DFT-PBEsol predicts that rock-salt CaO (space group Fm-3m) (at 8 GPa) has a hole effective mass (harmonic mean over directions) of 0.804 m0, a Hill shear modulus of 91.56 GPa, an E$_{VRH}$ of 228.2 GPa, an elastic constant C$_{11}$ of 306.1 GPa and an elastic constant C$_{12}$ of 71.73 GPa. In experiments on CaO (Fm-3m) at ambient pressure, the Young's modulus is 181 GPa (polycrystal, 273 K) and the C12 is 62 GPa (200 K). In experiments on CaO (lime, Fm-3m) at ambient pressure, the C11 is 224 GPa (single crystal, 298 K). In experiments on CaO (rock salt, Fm-3m) at ambient pressure, the shear modulus is 81 GPa (298 K, Hill average of single-crystal constants, ultrasonic pulse). DFT-r2SCAN gives Ta2MoN3 (space group P-6m2) a D(E) averaged from about 0.2 eV below to about 0.2 eV above E$_{F}$ of 0.373 states/eV per atom. DFT-r2SCAN gives Heusler LiPd$_{2}$Ga (space group Fm$\bar{3}$m, cubic) a calculated band gap of 0.00 eV. r2SCAN+U predicts that TlFeBr3 (space group Pnma) has a mass per unit volume of 5.80 g/cm³ and a decomposition energy ΔE$_{d}$ (compound minus competing phases) of -20 meV atom⁻¹. DFT-PBEsol gives cubic PtBi$_{2}$ a ΔE$_{f}$ of -0.24 eV per atom. PBE+D3(BJ) predicts that a sheet of MnBi$_{2}$Se$_{2}$Te$_{2}$ (space group R3m, rhombohedral) (1 layer) has an energy of cleavage of 0.44 J/m^2. r2SCAN+U predicts that the nickel titanium oxide NiTiO$_{3}$ (space group Imm2, orthorhombic) has a mass per unit volume of 4.85 g/cm³. As measured, NiTiO3 (hexagonal, R-3) has a density of 5 g/cm³ (298 K). optB88-vdW predicts that the magnesium zinc oxide Mg$_{3}$Zn$_{5}$O$_{8}$ (space group Pm, monoclinic) (Pm order with 46% unlike pairs) has a calculated direct band gap of 1.699 eV. DFT-r2SCAN predicts that intermetallic Zr$_{3}$In (space group I4/mmm, tetragonal) has a room-temperature resistivity of 42.3 μΩ cm. DFT-PBE predicts that the thulium tantalum oxide TmTa$_{3}$O$_{6}$ (space group P$\bar{6}$2m, hexagonal) has a mass per unit volume of 10.53 g/cm³ and a decomposition energy ΔE$_{d}$ (compound minus competing phases) of 40 meV atom⁻¹. r2SCAN with independent particles and HSE06's gap, where absorption reaches 1 per μm gives the calcium beryllium nitride CaBe$_{2}$N$_{2}$ (space group P$\bar{3}$m1, trigonal) (remark: by direct transitions alone, 1.15 eV above the indirect gap) a photon energy at which the absorption coefficient reaches 1 μm⁻¹ of 4.23 eV. DFT-r2SCAN gives Mo4CuAs4 (space group I4/m) an atomic volume of 16.5 Å³ per atom. DFT-PBEsol predicts that the potassium strontium bismuth oxide KSrBi$_{2}$O$_{6}$ (space group Pmc2$_{1}$, orthorhombic) has an atomic volume of 15.0 Å³ per atom. DFT-PBE predicts that HgF2 (space group Fm-3m) has a hole effective mass (harmonic mean over directions) of 2.863 m0. DFT (LDA) predicts that the hafnium nickel silicide HfNi$_{2}$Si$_{2}$ (space group I4/mmm, tetragonal) has an atomic volume of 12.9 Å³ per atom. DFT-HSE06 gives Tl$_{2}$PtBrCl$_{3}$ (space group Amm2, orthorhombic) a calculated direct band gap of 3.05 eV. PBEsol0 gives rhombohedral As (-2.4% uniaxial strain along [1-100]) a calculated band gap of 0.00 eV. As measured, unstrained As (amorphous) has a band gap of 1.18 eV (300 K). r2SCAN+rVV10 predicts that intermetallic KBi (space group P4/mmm, tetragonal) has a mass per unit volume of 6.23 g/cm³, a cohesive energy per atom of 2.17 eV per atom and an electronic DOS g(E$_{F}$) of 0.341 per eV per atom. DFT-r2SCAN predicts that Co4AsP3 (space group Pm) has a shear modulus G of 108 GPa and a Young's modulus of 271 GPa. DFT-r2SCAN gives intermetallic MnIrGa (space group P6$_{3}$/mmc, hexagonal) a mass per unit volume of 12.19 g/cm³, a decomposition energy ΔE$_{d}$ (compound minus competing phases) of 23 meV atom⁻¹, a cohesive energy per atom of 4.84 eV per atom and an electronic DOS g(E$_{F}$) of 0.41 per eV per atom. DFT-r2SCAN predicts that intermetallic NaCa$_{2}$ (space group I4/mmm, tetragonal) has a mass per unit volume of 1.39 g/cm³, a decomposition energy ΔE$_{d}$ (compound minus competing phases) of 49 meV atom⁻¹, a cohesive energy per atom of 1.70 eV per atom and an electronic DOS g(E$_{F}$) of 0.90 per eV per atom. r2SCAN+rVV10 gives PtSeS (space group P3m1, trigonal) a mass per unit volume of 8.56 g/cm³ and a decomposition energy ΔE$_{d}$ (compound minus competing phases) of 11 meV atom⁻¹. DFT-PBE gives SrIn2P2 (space group P63/mmc) a unit-cell edge length a of 4.144 Å and a c-axis length of 18.02 Å. When it is measured, a = 4.095, c = 17.812 Å (hexagonal layered, single crystal, quoted from earlier crystal growth work). DFT-PBE predicts that Cr3Si-type Mo$_{3}$Os has a D(E) averaged from about 0.2 eV below to about 0.2 eV above E$_{F}$ of 1.012 states/eV per atom. DFT-PBEsol predicts that intermetallic NaIn$_{2}$ (space group P6$_{3}$/mmc, hexagonal) has a lowest Γ-point phonon frequency excluding acoustic modes (imaginary reported as negative) of 34.41 cm⁻¹. DFT-PBEsol predicts that zinc-blende CdTe (space group F$\bar{4}$3m, cubic) (at 3 GPa) has an electron effective mass of 0.07 m0. Measurements on CdTe (cubic, F-43m) at ambient pressure find an electron mass of 0.096 m_e. r2SCAN+rVV10 gives Li3Au2I5 (space group C2221) a net magnetization of 0.00 Bohr magnetons per atom. DFT-HSE06 predicts that CuGaSiSe$_{4}$ (space group I$\bar{4}$, tetragonal) has a calculated band gap of 2.69 eV. DFT-PBE predicts that intermetallic TaRe (space group P4/nmm, tetragonal) has a D(E) averaged from about 0.2 eV below to about 0.2 eV above E$_{F}$ of 0.648 states/eV per atom and a mean magnitude of the group velocity on the Fermi surface of 3.868 10⁵ m/s. r2SCAN+U gives the lithium cobalt oxide Li$_{4}$Co$_{7}$O$_{14}$ (space group C2/m, monoclinic) a mass per unit volume of 4.88 g/cm³ and a decomposition energy ΔE$_{d}$ (compound minus competing phases) of 41 meV atom⁻¹. an optimally tuned hybrid with spin-orbit coupling predicts that Ruddlesden-Popper Ba2SnO4 (space group I4/mmm) has a calculated band gap of 5.11 eV. DFT-r2SCAN gives the lithium cadmium germanide Li$_{2}$CdGe$_{3}$ (space group I$\bar{4}$2d, tetragonal) an atomic volume of 19.1 Å³ per atom.